Calculated properties

When rhombohedral GeSe in R3m is calculated with HSE06, the computed least direct gap is 0.69 eV and the computed band gap with spin-orbit coupling is 0.60 eV. In the lab, GeSe (Pnma) shows a band gap of 1.0 eV (single crystal, optical absorption). In the lab, GeSe (orthorhombic layered, Pnma) shows a smallest direct gap of 1.21 eV (300 K, photoreflectance).

When orthorhombic C$_{8}$H$_{13}$NO$_{5}$S in Cmc2$_{1}$ is calculated with HSE06, the computed least direct gap is 4.96 eV and the computed band gap with spin-orbit coupling is 4.88 eV.

When La2CS in R-3m is calculated with HSE06, the computed least direct gap is 0.27 eV, the computed band gap with spin-orbit coupling is 0.19 eV and the computed least direct gap with spin-orbit coupling is 0.19 eV.

We ran r2SCAN+rVV10 on CuInTe2 in Pna21 and found that its computed least direct gap is 0.48 eV. Measurements on CuInTe2 (I-42d) find a band gap of 0.95 eV.

When monoclinic AgSr$_{5}$O$_{6}$ in C2/m is calculated with HSE06, the computed least direct gap is 1.52 eV.

We ran HSE06 on cubic C4A3 (Ca$_{4}$Al$_{6}$O$_{13}$) in I$\bar{4}$3m and found that its computed least direct gap is 5.58 eV and its computed band gap with spin-orbit coupling is 5.55 eV.

We ran HSE06 on monoclinic lithium gadolinium tetraphosphate (LiGdP$_{4}$O$_{12}$) in C2/c and found that its computed least direct gap is 8.10 eV.

When trigonal Fr$_{2}$PoO$_{3}$ in P$\bar{3}$ is calculated with r2SCAN+rVV10, the computed least direct gap is 3.68 eV, the computed band gap with spin-orbit coupling is 3.45 eV and the computed least direct gap with spin-orbit coupling is 3.60 eV.

When triclinic ZnHgAs$_{4}$ in P1 is calculated with HSE06, the computed least direct gap is 0.65 eV.

When orthorhombic FeC$_{6}$N$_{2}$H$_{4}$Br$_{2}$ in Pmc2$_{1}$ is calculated with HSE06, the computed least direct gap is 2.39 eV.

We ran HSE06 on Th(OH)2F2 in P42/mbc and found that its computed least direct gap is 5.97 eV.

When trigonal HgPtCs$_{2}$H$_{6}$ in P$\bar{3}$m1 is calculated with HSE06, the computed least direct gap is 3.29 eV, the computed band gap with spin-orbit coupling is 3.15 eV and the computed least direct gap with spin-orbit coupling is 3.18 eV.

When orthorhombic WSc$_{3}$O$_{7}$ in C222$_{1}$ is calculated with HSE06, the computed least direct gap is 1.65 eV.

We ran HSE06 on monoclinic NiCu$_{3}$Cl$_{8}$ in C2/m and found that its computed least direct gap is 2.53 eV.

We ran HSE06 on orthorhombic CsCp (C$_{5}$H$_{5}$Cs) in Pnma and found that its computed least direct gap is 5.06 eV and its computed band gap with spin-orbit coupling is 5.04 eV.

We ran HSE06 on orthorhombic BaTl$_{4}$Se$_{7}$ in Pmn2$_{1}$ and found that its computed least direct gap is 1.02 eV and its computed band gap with spin-orbit coupling is 0.96 eV.

When Mg4MnTe4Se in I-4 is calculated with HSE06, the computed least direct gap is 3.14 eV, the density is 3.86 g/cm³ and the energy above competing phases is 9 meV/atom.

When orthorhombic Pa$_{2}$MnS$_{5}$ in Pbam is calculated with HSE06, the computed least direct gap is 0.51 eV.

We ran r2SCAN+rVV10 on monoclinic LaGeTe$_{3}$ in P2$_{1}$/c and found that its computed least direct gap is 1.29 eV and its computed band gap with spin-orbit coupling is 0.89 eV.

We ran r2SCAN on Rb2TlNpO6 in I4/mmm and found that its computed least direct gap is 1.30 eV and its computed band gap with spin-orbit coupling is 0.95 eV.

We ran HSE06 on trigonal IrPtMgO$_{6}$ in P$\bar{3}$1c and found that its computed least direct gap is 1.29 eV.

When MgWN2 in P-6m2 is calculated with HSE06, the computed least direct gap is 2.18 eV and the computed band gap with spin-orbit coupling is 1.19 eV.

We ran HSE06 on monoclinic Fe$_{3}$RbP$_{3}$O$_{8}$F$_{6}$ in C2/c and found that its computed least direct gap is 3.83 eV.

We ran HSE06 on monoclinic HfCdMgLi$_{2}$O$_{5}$ in C2 and found that its computed least direct gap is 4.94 eV and its computed band gap with spin-orbit coupling is 4.93 eV.

When cubic HfPdBa$_{2}$O$_{6}$ in Fm$\bar{3}$m is calculated with HSE06, the computed least direct gap is 2.89 eV, the computed band gap with spin-orbit coupling is 2.85 eV and the computed least direct gap with spin-orbit coupling is 2.85 eV.

We ran r2SCAN+rVV10 on monoclinic TmDyK$_{2}$S$_{4}$ in P2/m (remark: 4f levels left out) and found that its computed least direct gap is 2.64 eV.

We ran HSE06 on orthorhombic TlK$_{4}$Br$_{5}$ in Immm and found that its computed least direct gap is 4.47 eV, its computed band gap with spin-orbit coupling is 3.97 eV and its computed least direct gap with spin-orbit coupling is 4.00 eV.

When tetragonal Cu$_{3}$BaO$_{4}$ in P4/mmm is calculated with HSE06, the computed least direct gap is 2.60 eV.

We ran r2SCAN on tetragonal SnZnNa$_{2}$Ge$_{4}$ in I$\bar{4}$2d and found that its computed least direct gap is 0.92 eV.

When hexagonal OsK$_{3}$N$_{3}$ in P6$_{3}$/m is calculated with HSE06, the computed least direct gap is 3.89 eV and the computed band gap with spin-orbit coupling is 3.66 eV.

When alpha-samarium sesquisulfide is calculated with HSE06 (remark: 4f levels left out), the computed least direct gap is 1.50 eV. As measured, it has a band gap of 1.71 eV (orthorhombic).

We ran HSE06 on orthorhombic Cd$_{4}$Se$_{3}$S in Pmn2$_{1}$ and found that its computed least direct gap is 1.72 eV and its computed band gap with spin-orbit coupling is 1.63 eV.